First-principles data

Compound & Symmetry & Case & Method & Volume [Å³ per atom] & measured \\
\hline
calcite-type vanadium borate & R-3c & - & RPBE & 9.4 & volume = 8.64 Å³/atom (diffraction) \\
Sb2RuFeO6 & Cm & uniaxially strained by -1.5% along [100] & r2SCAN meta-GGA & 13.3 & - \\
ScInW2O8 & P-3m1 & - & PET-OMat-S (machine-learned potential) & 19.0 & - \\
Sr2Cu3AgP4 & P-4m2 & - & r2SCAN meta-GGA & 17.6 & - \\
CaZnF4 & Cmc21 & - & r2SCAN meta-GGA & 12.8 & CaZnF4 (I41/a): volume = 13.00 Å³/atom (diffraction) \\
PtRhSi & F-43m & - & r2SCAN meta-GGA & 14.8 & - \\
Zr2SSe2Te & P3m1 & - & BEEF-vdW & 28.2 & - \\
In2B3N2Sb3 & Imm2 & - & HSE06 hybrid DFT & 17.8 & - \\
Mg2Cd3Te5 & R-3m & - & r2SCAN+SOC & 27.5 & - \\
TaWMoAs3 & R3 & - & HISS+SOC & 16.1 & - \\
TaVP & P-62m & - & r2SCAN meta-GGA & 13.7 & - \\
Y2TiMoO8 & I-4 & - & r2SCAN meta-GGA & 12.1 & - \\
Ag2HgGeS4 & I-42m & - & DFT-LDA & 21.8 & - \\
V4AuGaN2 & P-6m2 & - & r2SCAN meta-GGA & 12.1 & - \\
CaInVF6 & P312 & +1% uniaxial strain along [0001] & r2SCAN meta-GGA & 17.7 & - \\
PdNiSn & P4/nmm & - & DFT-LDA & 15.2 & - \\
LaPdGe & I4_1md & - & r2SCAN meta-GGA & 23.2 & - \\
C6HF3N4 & P212121 & - & r2SCAN+rVV10 & 12.4 & volume = 13.06 Å³/atom (110 K, diffraction) \\
Ga6Sn & P4/nbm & - & r2SCAN meta-GGA & 19.7 & - \\
La3Fe & Pnma & - & r2SCAN meta-GGA & 30.8 & - \\
MnTeSe4 & C2/m & - & r2SCAN+rVV10 & 24.3 & - \\
SrO & P63/mmc & - & r2SCAN meta-GGA & 17.1 & SrO (Fm-3m): volume = 14.99 Å³/atom (diffraction) \\
RaSr5O6 & C2/m & - & r2SCAN meta-GGA & 18.2 & - \\
Sc23GeSe24S24 & P1 & - & r2SCAN meta-GGA & 21.5 & - \\